rutile MnF2 by BLYP -> K0 81 GPa [experiment: bulk modulus = 88.3 GPa (single crystal, Voigt-Reuss-Hill average of measured single-crystal constants)]
GaGeO3 (P21/c) by DFT-HSE06 -> theoretical bandgap 3.77 eV
AsPoBr (P3m1) by DFT-HSE06 -> theoretical bandgap 0.50 eV
NiMnS4 (Imma) by DFT-r2SCAN -> N(EF) 0.097 per eV per atom
AlGaSb2(110) contacted by Au by r2SCAN with HSE06 band edges (remark: this method failed a lab check: a barrier's change between two contacts on one III–V crystal; this method failed a lab check: a barrier's change between two nitrides or other such compounds on Si or Ge) -> n-type Schottky barrier 0.564 eV, p-type Schottky barrier 0.284 eV
3R-CaGe2, (10-11) slab, top layer Ge, then Ca by DFT-r2SCAN -> directionally averaged tensile surface stress 0.3 N/m
ErAu3 (Pmmn) by DFT-r2SCAN -> worst-axis ρ0λ 20.3 ×10⁻¹⁶ Ω m²
BaPdGa (P21/c) by DFT-r2SCAN -> average distance from the Ba site to its 13 nearest neighbors 3.652 Å
Pd6InSn (P4/mmm) by DFT-r2SCAN -> principal EFG component Vzz at the In site 0.63 ×10²¹ V/m², electric field gradient asymmetry η at the indium nucleus 0.00, magnitude of CQ(In) 11.7 MHz, maximum indium nuclear quadrupole resonance (NQR) frequency 1.95 MHz, principal EFG component Vzz at the Sn site -0.51 ×10²¹ V/m², electric field gradient asymmetry η at the tin nucleus 0.00
Ba2Zn4AlGe3 (P-4m2) by DFT-r2SCAN -> plasma frequency 3.88 eV, root-mean-square Fermi velocity 7.15 ×10⁵ m/s, resistivity–mean free path product (ρλ) 26.8 ×10⁻¹⁶ Ω m², min. plasma freq. 1.41 eV, ωp,max 4.65 eV, ρ0λ along the best axis 19.5 ×10⁻¹⁶ Ω m²
NdMoO4Br (P-1) by Boltzmann equation in r2SCAN -> fractional contribution of intermode tunnelling to κph at room temperature from the phonon Boltzmann equation in r2SCAN 29.67 %, anisotropy factor κ_lat(max)/κ_lat(min) at room temperature from the BTE with the r2SCAN meta-GGA 1.72, minimum over directions of the lattice thermal conductivity κl at room temperature from r2SCAN Boltzmann transport 0.84 W/(m K), mean relative spectral width of the phonon modes at room temperature from Boltzmann transport theory at the r²SCAN level 4.44 %, lattice thermal conductivity (κxx + κyy + κzz)/3 at room temperature in r2SCAN 1.12 W/(m K)
L21 MnCo2As, double counting: fixed, kelvin: 600 by r2SCAN+DMFT at 600 K with a fixed double counting -> proportion of states on the magnetic ions at the poorer edge of the DMFT band gap, defined as 0 if the gap is absent or set by a broad band 0.00 %
Rb2AuIBr6 (P21/c) by r2SCAN+rVV10 -> shortest Au–Br distance 2.45 Å, shortest I–Br distance 2.73 Å, shortest Rb–Br distance 3.48 Å
RbCuPdS5 (P21/m) by DFT-r2SCAN -> electron mass 9° off the a-axis 1.6 mₑ, electron effective mass me* along the b direction 2.3 mₑ, effective electron mass at 9° to the ab-plane normal 4.8 mₑ
Ti5TaSn2 (P-4m2) by DFT-r2SCAN -> DOS(EF) (with SOC) 0.98 per eV per atom
Cu2MgMn4(PO4)6 (P1) by r2SCAN+U -> formation energy relative to the convex hull 61 meV/atom, density ρ 3.55 g/cm³